SnGe₅Si₂ (space group Cmm2, #35) was studied in PET-OMat-S (machine-learned potential) (remark: without LO-TO splitting), where its highest phonon wavenumber at q = 0 (without LO–TO splitting) equals 363 1/cm.
Within DFT (r2SCAN), WZnO₄ (space group P2/c, #13) (remark: without LO-TO splitting) is found to have a highest phonon wavenumber at q = 0 (without LO–TO splitting) of 901 1/cm. When it is measured, the highest zone-centre phonon is 908 cm⁻¹ (wolframite, monoclinic, powder, 300 K, Raman scattering).
Within rVV10, C₂₀H₁₄N₂S₆ (space group P2₁/c, #14) (at a pressure of 4.5 GPa) (remark: without LO-TO splitting) is found to have a highest phonon wavenumber at q = 0 (without LO–TO splitting) of 3141 1/cm.
Bi2TiO5 (space group Cmc21) was studied in DFT (PBEsol) (remark: without LO-TO splitting), where its highest phonon wavenumber at q = 0 (without LO–TO splitting) equals 834 1/cm.
Within rVV10, WZrGeS₆ (space group P3m1, #156) (remark: without LO-TO splitting) is found to have a highest phonon wavenumber at q = 0 (without LO–TO splitting) of 371 1/cm.
Within DFT (PBEsol), SnSi3CGe3 (space group R3m) (remark: without LO-TO splitting) is found to have a highest phonon wavenumber at q = 0 (without LO–TO splitting) of 720 1/cm.
Al₈Co₂Ni₂W₃Ru (space group Fmmm, #69) was studied in DFT (PBEsol) (remark: without LO-TO splitting), where its highest phonon wavenumber at q = 0 (without LO–TO splitting) equals 384 1/cm.
Al₂MoTi₃C₂ (space group P3m1, #156) was studied in PET-OMat-S (machine-learned potential) (remark: without LO-TO splitting), where its highest phonon wavenumber at q = 0 (without LO–TO splitting) equals 657 1/cm.